First-principles data

r²SCAN gives Ti2TaGe (P4/mmm) a theoretical electronic band gap of 0.0 eV.
r2SCAN+rVV10 gives Sr2P (P-3m1) an atomisation energy per atom of 3.48 eV/atom and a density of 2.68 g/cm³.
r²SCAN gives CoNbRuZn (F-43m) a volume-specific absorption cross-section σ_abs/V of a small sphere in H₂O (400–700 nm) of 7.1 μm²/μm³ and a volume-specific absorption cross-section σ_abs/V of a small sphere in H₂O (700–1350 nm) of 3.3 μm²/μm³.
LDA gives zinc silicon nitride (ZnSiN2) (R3m) (pressure: 2.5 GPa) a theoretical electronic band gap of 1.0 eV.
HSE predicts that MgTi2O2(PO4)2 (P21/c) has a theoretical electronic band gap of 5.1 eV. Experiment gives it a band gap of 3.37 eV (powder, diffuse reflectance).
Meep, on r2SCAN predicts that Bi3O7Sc (C2221) has a WGP ER (λ = 365 nm) of 3.5 dB and a wire-grid transmittance T at λ = 365 nm of 87 %.
LDA predicts that Ga2SiSe (I-42d) (-0.5% biaxial strain in the (100) plane) has an elastic strain energy of 0.375 meV per atom and a ⟨σ_∥⟩ (tension positive) of -0.483 GPa.
optB88-vdW gives palladium monogermanide (PdGe) (F-43m) a heat of formation of 0.0 eV/atom.
HSE gives carbon incorporated on the phosphorus sublattice (CP) in KP3Si2 (C2/c) (8f site, fractional coordinates 0.15, 0.32, 0.82) (remark: further charges may be stable) an acceptor level (0/-1) above E_v of 0.69 eV and an acceptor level (0/-1) below E_c of 0.99 eV.
HSE06 with spin–orbit coupling gives electrons as charge carriers in AgAl2CuS4 (I-42m) a thermopower at 600 K for a doping level of 1e+18 cm⁻³ of -408 μV K⁻¹, a thermopower at 600 K for a doping level of 1e+19 cm⁻³ of -218 μV K⁻¹ and a thermopower at 600 K for a doping level of 1e+20 cm⁻³ of -73 μV K⁻¹.
r2SCAN+rVV10 shifted to the HSE06 gap gives BaCdRb2Sb2 (Pmc21) a refractive index at 589 nm for light polarized along a of 4.22, a refractive index n_b at 589 nm of 3.52 and a refractive index n in the crystallographic c direction at λ = 589 nm of 3.77.
r2SCAN+rVV10 predicts that the cubic SrS(100)/SiO2(001) [I-42d] interface has a shortest nearest-neighbor distance across the interface of 2.09 Å.
r²SCAN gives Ni6SnTe2 (I4mm) a mean Bader basin volume V_Bader of Ni of 12.0 Å^3, a mean Bader basin volume V_Bader of Sn of 15.2 Å^3 and a mean Bader basin volume V_Bader of Te of 24.4 Å^3.
r²SCAN gives CsK2Al3F12 (R-3m) a theoretical min. direct gap of 7.24 eV.
HSE predicts that a missing tellurium atom (VTe) in ordered Cd0.875Zn0.125Te (F-43m) (Wyck. 16e, frac. coords [0.38, 0.38, 0.38]) (remark: further charges may be stable) has a transition level (+2/0) above E_v of 0.95 eV and a transition level (+2/0) below E_c of 0.66 eV.
r²SCAN predicts that Al2Au2Sr (P4/nmm) has a 4d-projected local density of states at the Fermi level per eV per strontium atom of 0.58, a 5d-projected local density of states at the Fermi level per eV per gold atom of 0.092 and a 3p-projected local density of states at the Fermi level per eV per aluminum atom of 0.55.